Formula & Space group & Case & Functional & Remark & Result & experiment \\
\hline
Sr2CuO2Cl2 & I4/mmm & - & PBEsol & - & spin moment of Cu 0.00 μB & ordered moment 0.34 μB (for Cu, neutron diffraction) \\
Sn$_3$AlZr$_2$ & Amm2 & - & r2SCAN & - & elastic constant (C11) 185 GPa; elastic constant (C12) 92.0 GPa; elastic constant (C13) 49.9 GPa; elastic constant (C22) 172 GPa; elastic constant (C23) 50.8 GPa; elastic constant (C33) 140 GPa & - \\
double perovskite ScCa$_2$SbO$_6$ & - & Li substitutional on Ca & r²SCAN with HSE06 band edges & further charges may be stable & unpaired electrons (charge 0) 1; unpaired electrons (charge -1) 0.00 & - \\
CaIrGaAl & R3m & - & r2SCAN & - & phonon-limited resistivity at 300 K 19.4 μΩ cm & - \\
InPd$_2$Gd$_2$ & P4/mbm & - & r2SCAN & - & bulk modulus 89 GPa & - \\
wurtzite-derived Zn$_2$PN$_3$ & - & electron transport & PBEsol on HSE06 bands & Along at least one direction, the mobility isn't converged & effective density of states at 300 K 0.50 ×10¹⁹ per cm³; modelled Seebeck coefficient at 1e18 per cm3 at 300 K -310 μV/K; modelled highest power factor at 300 K 7.1 μW/(cm K²); electronic permittivity 4.80; static permittivity 10.4; highest phonon energy 137 meV & - \\
IrMgY$_2$O$_6$ & P2$_1$/c & - & r2SCAN & - & electron density of states mass 14 m_e; effective density of conduction states at 300 K 1.3e+21 per cm³; distance to the next conduction band of its spin 0.00 eV; hole mass 5.1 m_e; hole density of states mass 9.8 m_e; effective density of valence states at 300 K 7.7e+20 per cm³ & - \\
Cr$_2$AgS$_4$ & C2/m & - & r²SCAN+SOC & - & orbital moments (spins along b, Ag) 0.015 μB & - \\
Pb$_2$Nb & Fddd & - & r2SCAN & - & density 11.54 g/cm³; mean distance to the nearest neighbour 2.957 Å; lattice constant a 5.865 Å; lattice constant b 10.05 Å; lattice constant c 19.81 Å; mean distance from the Nb site to its 10 nearest neighbours 2.994 Å & - \\
CuNiCaAs$_2$ & I-4m2 & - & r2SCAN & - & wavelength (dip in reflectance) 400 nm; reflectance (dip in reflectance) 33 % & - \\
La3EuHf4O14 & R-3m & - & r2SCAN & - & sizes of spin moments (with spin-orbit coupling, Eu) 5.95 μB; net spin moment (with spin-orbit coupling) 5.98 μB per formula unit & - \\
Cr$_2$MoV$_2$ & R-3m & - & r2SCAN & - & plasma frequency 5.34 eV; rms Fermi velocity 4.99 ×10⁵ m/s; resistivity times mean free path 9.15 ×10⁻¹⁶ Ω m²; lowest plasma frequency 4.85 eV; highest plasma frequency 5.57 eV; resistivity times mean free path along best axis 8.47 ×10⁻¹⁶ Ω m² & - \\
film of cubic Nb$_3$Pt(100) on orthorhombic GeSe(001) & - & - & r²SCAN+rVV10 with HSE06 band edges & this method failed a lab check: a barrier's change between two metals on one substrate & electron barrier 0.985 eV; hole barrier 0.347 eV & - \\
AlNiPt$_2$ & Fm-3m & - & r²SCAN+SOC & - & orbital moments (spins along a, Pt) -0.005 μB; orbital moments (spins along a, Ni) 0.035 μB & - \\
Al$_2$Y$_6$O & Fm-3m & - & PBEsol & - & lowest optical phonon at the zone centre (negative if imaginary) 50.28 cm⁻¹; electron-phonon coupling constant λ 0.343; electrons' mean free path at 300 K 5.499 nm & - \\
MnMg$_{30}$SrO$_{32}$ & P4/mmm & - & r²SCAN+U & - & energy above hull 47 meV/atom; density 3.73 g/cm³ & - \\
FeZnSe$_2$ & P-4m2 & - & LDA & not the ground state & lowest optical phonon at the zone centre (negative if imaginary) 107.5 cm⁻¹ & - \\
MnTlAs$_3$S$_6$ & P31c & - & r²SCAN and PBEsol+U & - & largest longitudinal e 0.62 C/m²; largest longitudinal d 7.5 pC/N; size of hydrostatic d 8.4 pC/N; largest longitudinal g 56.5 mV m/N; largest thickness coupling k2 2.8 %; largest clamped film e31f 0.13 C/m² & - \\
AlScY$_2$ & P4/mmm & - & r2SCAN & - & states at the Fermi level per eV per atom of its element (Y 4d) 0.94; states at the Fermi level per eV per atom of its element (Sc 3d) 0.92; states at the Fermi level per eV per atom of its element (Al 3p) 0.14 & - \\
RuLa$_2$Ca$_2$ & P4/mmm & - & r2SCAN & - & unscreened plasma energy of free electrons 2.81 eV; least unscreened plasma energy over polarisations 2.54 eV; lowest plasmon 10.30 eV; plasmonic quality −ε1/ε2 at 633 nm 0.31; sunlight absorbed by an opaque piece 40 %; daylight through a 10 nm film 32 % & - \\
face-centered cubic Pt(110)/hexagonal YSF(10-10) stack & - & - & r²SCAN+rVV10 & this method failed a lab check: work of separation & work of separation 1.42 J/m² & - \\
SrIn5 & P6/mmm & +2.25% shear strain between [11-20] and [0001] & PBEsol & without LO-TO splitting & highest zone-center phonon frequency 132 cm-1 & - \\
(NH4)2SrFe(CN)6·2H2O & C2/c & - & r²SCAN+rVV10 & - & elastic constant (C46) 7.5 GPa & - \\
VMgO$_2$ & R-3m & neutral missing Mg atom, Mg-rich growth conditions & r2SCAN & - & formation energy 1.68 eV & - \\
Pd$_6$Fe$_2$Mn & C2/m & - & r2SCAN & - & electrons per atom (filled shells, Mn 3d) 5.5; band centre from the Fermi level (filled shells, Mn 3d) -3.01 eV; electrons per atom (filled shells, Fe 3d) 6.4; band centre from the Fermi level (filled shells, Fe 3d) -3.78 eV; electrons per atom (filled shells, Pd 4d) 9.4; band centre from the Fermi level (filled shells, Pd 4d) -3.07 eV & - \\
Sr2Al2GeO7 & P21 & - & r2SCAN & - & mean phonon frequency (Sr) 136 cm-1; mean phonon frequency (Al) 480 cm-1; mean phonon frequency (Ge) 302 cm-1; mean phonon frequency (O) 462 cm-1 & - \\
AgCsTeS$_3$ & P2$_1$/c & - & r²SCAN+rVV10 & - & bulk modulus 20 GPa & - \\
YNb3(PO4)6 & R3 & - & r2SCAN & - & hole mass (in the ab plane) 17 m_e; hole mass (along c) 8.8 m_e & - \\
Rb2WI2Cl4 & I4/mmm & - & HSE06 & - & sizes of the largest moments within atomic spheres (W) 1.21 μB & - \\
defect chalcopyrite zinc gallium selenide & - & - & r2SCAN & - & energy above hull 0.0 meV/atom; cohesive energy 3.24 eV/atom; density 5.10 g/cm³ & density 5.21 g/cm³ (defect chalcopyrite, structure assignment uncertain) \\
Np$_2$CdCs$_2$S$_6$ & C2/m & - & HSE06 & - & calculated least direct gap 2.40 eV & - \\
Mg$_3$Se$_2$S & Cc & - & HSE06 & - & calculated band gap 3.85 eV & - \\